DFT results

Sc4Sb3Se (Cmmm); HISS; min. optical phonon freq. at Γ (imag. as negative): 73.64 cm⁻¹
BaCrTeO6 (C2); hybrid DFT (HSE06); heat of formation: -1.9 eV atom⁻¹
zinc-blende GaSb (F-43m), holes; r²SCAN + SOC (remark: The undoped crystal's own electrons and holes change the coefficient by 10 μV/K or more up to 10¹⁸ per cm³ at 600 K and up to 10¹⁹ at 900 K, and the second set's often at heavier doping and lower temperature too. Those values, of which some even have their sign reversed, hang on the gap, and on giving electrons and holes the same relaxation time. r2SCAN usually makes a gap too narrow. HSE06 gives these bands a gap of 0.66 eV); thermopower S with 1e+18 carriers/cm³ at 300 K: 378 uV/K; thermopower S with 1e+19 carriers/cm³ at 300 K: 192 uV/K; thermopower S with 1e+20 carriers/cm³ at 300 K: 65 uV/K
Cs10Rb2TiPb5Sn3S4 (P21/m); r²SCAN+rVV10; heat of formation: -0.8 eV atom⁻¹
Y5ScAu6 (Immm); DFT (r2SCAN); L* value: 70; CIELAB a*: 5; CIELAB yellow-blue coordinate b*: 14; CIELAB chroma: 15
Ti2Pt2GeSi (R3m); DFT (LDA); calculated band-gap energy: 0.9 eV
C13H12Cl2N2OZn (P-1); r²SCAN+rVV10 shifted to the HSE06 gap; n(589 nm) at 41° from the b axis: 1.58; refractive index at 589 nm in a direction 15° from the a axis: 1.91; 589 nm refractive index for polarization 40° off the c-axis: 2.43
VNi2Si2 (P4/mbm); hybrid DFT (HSE06); near-Fermi-level density of states (DOS, window half-width ≈ 0.2 eV): 0.339 states/eV per atom
PdNiSn6 (P-1); SOGGA (remark: doubtful: it includes the strain energy of another functional's geometry); heat of formation: -0.2 eV atom⁻¹
Au2O(TeO3)2 (Pba2); r²SCAN+rVV10; mean net atomic charge of Au from Bader analysis: 1.25 e; mean net atomic charge of Te from Bader analysis: 2.38 e; mean net atomic charge of O from Bader analysis: -1.04 e
SrYLuF8 (C2/c); PET-MAD-S 1.6 (machine-learned potential); polycrystalline transverse sound velocity: 2.401 km/s; Debye temperature derived from elastic moduli: 341.8 K
Ca2BiScO6 (P21/c); DFT (r2SCAN); calculated band-gap energy: 2.7 eV
Al2GeSe (I-42d); DFT (r2SCAN) (remark: signs depend on the cell's orientation); second-order non-linear optical coefficient d14: -48.8 pm/V
ZrTiPbO2 (Cmcm); HSE12s (remark: doubtful: the cell isn't fully relaxed); magnetic moment per atom: 0.2 μ_B/atom
Cd5ZnS5Se (Cm), V_Cd^0 (site 2 of 5), 36-atom cell; DFT (r2SCAN); average outward displacement of the defect's nearest neighbors: -0.105 Å; greatest distance moved by any host atom: 0.124 Å
C12H30N2O7 (R3); r²SCAN+rVV10; valence-band separation Ev1 − Ev2: 0.69 eV
GeSn2Te3 (P-3m1); DFT (r2SCAN); cell volume per atom: 30 Å³/atom
SrPtSnGe2 (I4mm); DFT (r2SCAN); cell volume per atom: 23 Å³/atom
Cd2Pb8Se3STe6 (Pm); PET-OMAD-S (machine-learned potential) (remark: doubtful: the cells may differ in a second way, such as a distortion that only some of them made, so their differences needn't come from the stated change); cell volume per atom: 33 Å³/atom
CaZn2(PO4)2 (P-1); DFT (r2SCAN); shear modulus G: 32 GPa; Young's modulus: 83 GPa
Sc3RuAg2 (P4/mmm), +2% uniaxial strain along [001], other dimensions held; hybrid DFT (HSE06); near-Fermi-level density of states (DOS, window half-width ≈ 0.2 eV): 0.523 states/eV per atom; E_strain: 2.972 meV/atom; uniaxial stress (tension positive): 2.570 GPa
Sn2SiS4 (P21/c); r²SCAN+rVV10 and r²SCAN; hole polaron coupling constant (Froehlich alpha): 2.50; E_bind of the hole polaron: 62 meV; polaron-renormalised hole mass: 2.0 mₑ; mean longitudinal optical phonon energy: 25 meV
LiYBe2H8 (P-3m1); DFT (r2SCAN); E above hull: 28 meV/atom; E_coh: 3.01 eV atom⁻¹; mass per unit volume: 1.79 g/cc
β-gallium oxide, Cl_O–C_O center; DFT (r2SCAN); association energy (C_O^0 + Cl_O^+ ⇌ (C_O–Cl_O)^+, isolated defects minus complex): 0.18 eV; association energy (C_O^2- + Cl_O^+ ⇌ (C_O–Cl_O)^-, isolated defects minus complex): 1.37 eV
Zr2MoCu (P4/mmm); MACE-MPA-0 (machine-learned potential); min. optical phonon freq. at Γ (imag. as negative): 79.94 cm⁻¹
Ti3O4 (I41md); r²SCAN+U; shear modulus G: 33 GPa; Young's modulus: 94 GPa
Rb2KNbO4 (I-42m); vdW-DF2; CBM effective mass: 0.61 mₑ
CoMnIO6 (P-31c); r²SCAN+U; magnetic moment per atom: 0.0 μ_B/atom
ZnS (zinc sulfide) (P3m1), Zn_S, site 1b at 1/3 2/3 0.84, in the growth that favours it most; r²SCAN with HSE06 band edges; energy of defect formation with the Fermi level at the gap centre: 2.83 eV
NiO (P3m1); rigid-ion Morse (force field) (remark: without LO-TO splitting); highest phonon wavenumber at q = 0 (without LO–TO splitting): 664 cm⁻¹; vs experiment: NiO (R-3m): highest zone-centre phonon 398.6 cm⁻¹ (295 K, infrared reflectivity)
Ag3Zn2 (Fdd2); DFT (r2SCAN); zz component of the Zn electric-field-gradient tensor in its principal axis system: 1.30 ×10²¹ V/m²; η of the EFG at Zn: 0.67; absolute value of the nuclear quadrupole coupling constant of zinc: 3.83 MHz; maximum zinc nuclear quadrupole resonance (NQR) frequency: 1.07 MHz
BaCu2ZrS4 (I222); DFT (r2SCAN); elastic stiffness C44: 3.5 GPa; elastic stiffness C55: 7.6 GPa; elastic stiffness C66: 22.9 GPa